First-principles data

When Bi6MoO12 (space group R-3) is calculated with HSE06, the theoretical band gap is 2.70 eV.
We ran MS2 on δ-titanium hydride and found that its theoretical band gap is 0.00 eV. In the lab, it shows a band gap of 0 eV (metallic, no gap).
We ran GW (G0W0@PBE) on zinc blende Si₀.₅Ge₀.₅ and found that its theoretical band gap is 1.01 eV. Measurements on Si0.5Ge0.5 (alloy, amorphous) find an optical gap of 1.43 eV (film, hydrogenated a-Si,Ge:H, about 50 at.% Ge, magnetron sputtered, Tauc plot).
When B2 AlSc (space group Pm3̄m, cubic) is calculated with optB86b-vdW, the theoretical band gap is 0.00 eV.
When GaTl₂LiF₆ (space group Fm3̄m, cubic) is calculated with HSE06, the theoretical band gap is 5.46 eV.
We ran an optimally tuned hybrid with spin-orbit coupling on PbSr₃Se₄ (space group I4/mmm, tetragonal) and found that its theoretical band gap is 1.65 eV.
When Zr₂NaS₃Cl₃ (space group P31m, trigonal) is calculated with HSE06, the theoretical band gap is 3.72 eV.
We ran WC on bcc molybdenum (pressurized to 10 GPa) and found that its theoretical band gap is 0.00 eV. In the lab, Mo (Im-3m) at ambient pressure shows a band gap of 0 eV (a metal, no gap).
We ran an optimally tuned hybrid with spin-orbit coupling on ScSBr (space group Pmmn) and found that its theoretical band gap is 3.80 eV.
When a w-aluminum nitride(112̄0) slab (film thickness 4.7 Å) is calculated with HSE06@PBE, the theoretical band gap is 3.23 eV. In experiments on bulk AlN (wurtzite, P63mc), the band gap is 6.2 eV (298 K).
We ran HSE06 on lead pyroarsenate (space group C2, monoclinic) and found that its theoretical band gap is 3.59 eV.
When PtNbSi (space group Pnma, orthorhombic) is calculated with r2SCAN, the theoretical band gap is 0.00 eV.
We ran HSE06 on ZrLaF₇ (space group P2₁, monoclinic) and found that its theoretical band gap is 8.59 eV.
We ran PBE+D2 on Al₄Ag (space group I4/m, tetragonal) and found that its theoretical band gap is 0.00 eV.
When VTaTh₂N₆ (space group P2₁/c, monoclinic) is calculated with HSE06, the theoretical band gap is 0.51 eV.
When AgCuIn (space group F-43m) is calculated with r2SCAN, the theoretical band gap is 0.00 eV.
When TaLaSr₂O₆ (space group P2₁/c, monoclinic) is calculated with HSE06, the theoretical band gap is 5.32 eV.
When Mn₂KAsSe (space group I4mm, tetragonal) is calculated with HSE06, the theoretical band gap is 1.72 eV.
We ran PBE on Sr2N (space group R-3m) (on the lattice of Ca2N) and found that its theoretical band gap is 0.00 eV.
We ran r2SCAN on CuNiLiSi (space group F4̄3m, cubic) and found that its theoretical band gap is 0.00 eV.
When half-Heusler SnPtMg is calculated with PBE, the theoretical band gap is 0.00 eV.
When a 2D sheet of BiSbSeTe₂ (two monolayers in the same orientation, tellurium above tellurium) is calculated with PBE+D3(BJ), the theoretical band gap is 0.56 eV.
We ran r²SCAN+rVV10 on Cs2SrHgBr6 (space group I4/m) and found that its theoretical band gap is 2.65 eV.
We ran r2SCAN on ZrScLiO₄ (space group Pnma, orthorhombic) and found that its theoretical band gap is 4.45 eV.
When K₅RbS₃ (space group I4̄m2, tetragonal) is calculated with HSE06, the theoretical band gap is 3.26 eV.
When WGe2Ru (space group Fm-3m) is calculated with r2SCAN, the theoretical band gap is 0.00 eV.
We ran DD-r²SCANH with spin-orbit coupling on BiSI (space group F-43m) and found that its theoretical band gap is 1.88 eV. Measurements on BiSI (Pnma) find an optical gap of 1.58 eV (light polarised E perpendicular to c).
When copper niobium sulfide (space group I4̄2m, tetragonal) is calculated with r2SCAN, the theoretical band gap is 0.50 eV.
We ran SCAN on tetragonal palladium oxide (space group P4₂/mmc, tetragonal) and found that its theoretical band gap is 0.00 eV. As measured, it has an optical gap of 0.6 eV (298 K, diffuse reflectance).
We ran r²SCANh on double perovskite barium indium niobate and found that its theoretical band gap is 4.94 eV.
We ran r²SCAN+rVV10 on GdFeSi (space group P4/nmm) and found that its theoretical band gap is 0.00 eV.
When PaLiF₆ (space group Fm3̄m, cubic) is calculated with HSE06, the theoretical band gap is 6.83 eV.